- SnPt<sub>2</sub>Se<sub>6</sub> (C2/m, monoclinic), evaluated at temperature T = 600 K: r2SCAN+rVV10 median speed (heat carriers along the best direction) 2.1 km/s, median lifetime (heat carriers along the best direction) 15 ps
- ZrTi2Ni2Pd2As4 (Pm): r2SCAN electrons per atom (filled shells, Zr 4d) 3.2, band centre from the Fermi level (filled shells, Zr 4d) -3.10 eV, electrons per atom (filled shells, Ti 3d) 2.9, band centre from the Fermi level (filled shells, Ti 3d) -2.26 eV, electrons per atom (filled shells, Ni 3d) 8.9, band centre from the Fermi level (filled shells, Ni 3d) -2.40 eV
- ScInB2N4 (P4/mmm): PET-MAD-S 1.6 (machine-learned potential) formation energy 0.54 eV per atom
- Y2CoZn (P4/mmm): r2SCAN wavelength (dip in reflectance) 520 nm, reflectance (dip in reflectance) 41 %
- ZnNi<sub>3</sub> (C2/m, monoclinic): r2SCAN unscreened plasma energy of free electrons 5.80 eV, least unscreened plasma energy over polarisations 5.55 eV, lowest plasmon 11.18 eV, plasmonic quality −ε1/ε2 at 633 nm 0.59, sunlight absorbed by an opaque piece 31 %, daylight through a 10 nm film 25 %
- CrV<sub>12</sub> (R-3m, rhombohedral): r2SCAN states at the Fermi level per eV per atom of its element (V 3d) 0.62, states at the Fermi level per eV per atom of its element (Cr 3d) 0.32
- Ir<sub>6</sub>MnTa (P4/mmm, tetragonal), uud spin arrangement: r2SCAN magnetic moment 0.14 μB per atom
- LaPt2 on ZnO(10-10): r2SCAN interface energy -1.08 J/m²
- PdNi<sub>2</sub>Si<sub>4</sub> (R-3m, rhombohedral): r2SCAN colour CIELAB (L*) 74, colour CIELAB (a*) 3, colour CIELAB (b*) 2, colour CIELAB (C*) 3
- Pt (P6<sub>3</sub>/mmc, hexagonal): EAM (force field) lowest optical phonon at the zone centre (negative if imaginary) 28.95 cm⁻¹
- ZrGeO4 (I41/amd): r2SCAN highest mode slope 5.9 cm-1/GPa, highest mode Gruneisen parameter 1.36, least Gruneisen parameter of modes from 50 cm-1 -9.2, bulk modulus 210 GPa; vs experiment: ZrGeO4 (I41/a): bulk modulus = 238 GPa (high-pressure angle-dispersive powder X-ray diffraction)
- Sc5AlSn3 (P63/mcm): r2SCAN formation energy -0.66 eV per atom